First-principles data

| Compound | Symmetry | Case | Method | Remark | Result | measured |
|---|---|---|---|---|---|---|
| MnSb2Te4 | C2/m | (001) surface, ending in Te over Sb, from the bulk band edges | r2SCAN+rVV10 | - | surface electron affinity χ 3.85 eV | - |
| Ti2Pd9Te | P4/mmm | - | r²SCAN | - | position of the reflectivity dip 460 nm; reflectance at the local minimum of the reflection spectrum 58 % | - |
| AlKRb2F6 | Fm-3m | - | r²SCAN | - | formation enthalpy -3.44 eV per atom | - |
| Ga2AgAsSe2 | I-4m2 | Ga_Ag | r2SCAN+rVV10 with HSE06 band edges | - | unpaired-spin count for q = +2 0.00; unpaired-spin count for q = +1 1; unpaired-spin count for q = 0 0.00 | - |
| Ca2Cu2Au | C2/m | - | r²SCAN | - | Cu 3d electron count per atom (filled states) 9.9; occupied Cu 3d band centre relative to EF -2.83 eV; Au 5d electron count per atom (filled states) 9.8; occupied Au 5d band centre relative to EF -5.08 eV | - |
| CdZn2S3 | Cc | at 600 K | r²SCAN | - | frequency below which phonons contribute 50% of κL 37 cm-1; frequency below which phonons contribute 90% of κL 87 cm-1 | - |
| Ir6TaZr | P4/mmm | - | r²SCAN | - | volume-normalized absorption cross section of a small nanosphere in water (400–700 nm) 6.8 μm²/μm³; volume-normalized absorption cross section of a small nanosphere in water (700–1350 nm) 4.8 μm²/μm³ | - |
| VWCr3 | Cmcm | - | r²SCAN | - | density of states at the Fermi level with spin-orbit coupling 0.39 per eV per atom; spin-orbit-corrected cohesive energy E_coh 4.47 eV per atom | - |
| InMn3C | Pm-3m | - | r²SCAN | - | directionally averaged linear thermal expansion coefficient αL at 1000 K 11.6 ppm/K; directionally averaged linear thermal expansion coefficient αL at 1300 K 11.6 ppm/K | - |
| gamma-PdCl2 | - | for T = 300 K | r2SCAN+rVV10 | - | frequency below which phonons contribute 50% of κL 60 cm-1; frequency below which phonons contribute 90% of κL 148 cm-1 | - |
| KGdTe4 | P4/nbm | (100) surface, 13.5 Å film | HSE | - | valence band maximum below the vacuum level 4.98 eV | - |
| Au7Rb3 | Cmmm | - | r²SCAN | - | formation enthalpy -0.31 eV per atom | - |
| AuScBaTe3 | Cmcm | (001) plane strained biaxially by -0.8% | r²SCAN | - | volume per atom 30.3 Å3/atom | - |
| AlGa2As3 | P63mc | - | HSE | - | calculated min. direct gap 1.598 eV | - |
| BaNaB9O15 | R3c | - | r2SCAN shifted to the HSE06 gap | - | zero-frequency electronic refractive index 1.53; high-frequency dielectric constant 2.33; refractive index at 589 nm 1.54; optical anisotropy Δn in the long-wavelength limit 0.004; birefringence Δn at 589 nm 0.004; constringence 82 | - |
| Mn3NaRb2F12 | P-1 | - | r2SCAN+U | - | Rb 4p electron count per atom (filled states) 6.0; mean energy of the filled rubidium 4p states measured from the valence band edge -8.77 eV; Mn 3d electron count per atom (filled states) 4.8; mean energy of the filled manganese 3d states measured from the valence band edge -3.69 eV; F 2p electron count per atom (filled states) 5.7; mean energy of the filled fluorine 2p states measured from the valence band edge -3.76 eV | - |
| Sr4Nb2O9 | P63/m | Li on Sr's site, site 4f at 1/3 2/3 0.14, in the growth that favours it most | r2SCAN with HSE06 band edges | further charges may be stable | formation energy in the +1 charge state with the Fermi level at the valence band maximum 0.94 eV; formation energy in the 0 charge state with the Fermi level at the valence band maximum 2.19 eV; formation energy in the -1 charge state with the Fermi level at the valence band maximum 3.28 eV | - |
| AsS2 | C2 | at 300 K | r2SCAN+rVV10 | - | median speed of heat-carrying phonons along the highest-κ direction 1.8 km s⁻¹; median relaxation time of heat-carrying phonons along the highest-κ direction 6.5 ps | - |
| Ge3Te2Se | P-3m1 | holes | r2SCAN with spin–orbit coupling | The undoped crystal's own electrons and holes change the coefficient by 10 μV/K or more up to 10¹⁸ per cm³ at 300 K, up to 10¹⁹ at 600 K and up to 10²⁰ at 900 K, and the second set's often at heavier doping and lower temperature too. Those values hang on the gap, and on giving electrons and holes the same relaxation time. r2SCAN usually makes a gap too narrow. HSE06 gives these bands a gap of 0.29 eV | thermoelectric power at 900 K and a carrier density of 1e+18 cm⁻³ 51 μV K⁻¹; thermoelectric power at 900 K and a carrier density of 1e+19 cm⁻³ 97 μV K⁻¹; thermoelectric power at 900 K and a carrier density of 1e+20 cm⁻³ 192 μV K⁻¹; thermoelectric power at 900 K and a carrier density of 1e+21 cm⁻³ 95 μV K⁻¹ | - |
| Ca2PdSi3 | P6/mmm | - | r²SCAN | - | reflectivity (450 nm) 42 %; reflectivity (550 nm) 41 %; reflectivity (633 nm) 36 %; reflectivity (650 nm) 35 % | - |
| KCeVO5 | C2/c | - | r2SCAN shifted to the HSE06 gap | - | photon energy at which the direct absorption coefficient reaches 1 μm⁻¹ 4.27 eV; calculated onset energy in excess of the band gap Eg 0.35 eV; photon energy at which the direct absorption coefficient reaches 10 μm⁻¹ 4.54 eV; direct absorption coefficient at 589 nm 0.00 per μm; limiting efficiency of a 0.5-micrometre-thick solar cell based on the direct absorption spectrum 0.0 % | - |
| CsNdTe2 | R-3m | - | r2SCAN+rVV10 | - | volume per atom 41.3 Å3/atom | volume = 40.78 Å³/atom (diffraction) |
| Ge4As2Te7 | R-3m | - | GW (G0W0 from HSE06) | - | calculated electronic band gap 0.31 eV | - |
| MgNaRbO2 | C2/c | - | r2SCAN shifted to the HSE06 gap | - | photon energy at which the direct absorption coefficient reaches 1 μm⁻¹ 4.39 eV; calculated onset energy in excess of the band gap Eg 0.13 eV; photon energy at which the direct absorption coefficient reaches 10 μm⁻¹ 5.32 eV; direct absorption coefficient at 589 nm 0.00 per μm; limiting efficiency of a 0.5-micrometre-thick solar cell based on the direct absorption spectrum 0.0 % | - |
| Mn3Cs2Te4 | Ibam | - | r2SCAN+rVV10 | - | specific heat at constant volume at 298 K 0.232 J/g·K | - |
| Pd2PtHf | Cmcm | (0 0 1) face, film 9.2 angstroms in thickness | r²SCAN | - | E_surf 1.72 J/m^2 | - |
| AuSmGe | P63mc | (10-12) face, terminated by half a layer of Au over Ge and 2 Sm and, on the other side, terminated by half a layer of Au over Ge | r²SCAN | - | averaged surface energy E_surf 1.16 J/m^2; directionally averaged mean tensile surface stress f 0.6 N/m | - |
| Fr3O4At | Imm2 | - | r2SCAN+rVV10 | - | me* along a 0.72 m₀; electron effective mass me* along the c direction 0.99 m₀; me* along b 3.3 m₀ | - |
| Zr6Sb2P | P-62m | - | r²SCAN | - | Zr 4d electron count per atom (filled states) 3.2; occupied Zr 4d band centre relative to EF -2.12 eV; Sb 5s electron count per atom (filled states) 1.4; occupied Sb 5s band centre relative to EF -10.56 eV; Sb 5p electron count per atom (filled states) 3.6; occupied Sb 5p band centre relative to EF -3.94 eV | - |
| Ta2Ni3S8 | Pbam | at 600 K | r²SCAN | - | phonon thermal conductivity 7.6 W/(m·K); monoisotopic lattice thermal conductivity 7.7 W/(m·K); lattice thermal conductivity including grain-boundary scattering (100 nm grains) 5.0 W/(m·K); thermal diffusivity α (lattice only) 3.6 mm²/s; constant-volume volumetric heat capacity ρc_v 2.11 MJ/(m³ K); Cv-weighted anharmonic phonon linewidth as % of frequency 1.5 | - |
| SnZnV4C2 | P-6m2 | - | r²SCAN | - | main component Vzz of the EFG tensor at Zn -7.40 ×10²¹ V/m²; EFG asymmetry parameter η at the Zn site 0.03; magnitude of CQ(Zn) 21.8 MHz; frequency of the uppermost Zn NQR line 6.54 MHz; main component Vzz of the EFG tensor at Sn -26.4 ×10²¹ V/m²; EFG asymmetry parameter η at the Sn site 0.04 | - |
| MoRh2O6 | P-31m | - | r²SCAN | - | elastic shear modulus 117 GPa; E 306 GPa; Poisson's coefficient ν 0.31; crystallographic density Dx 7.08 g cm⁻³; B 260 GPa; universal anisotropic index 1.5 | - |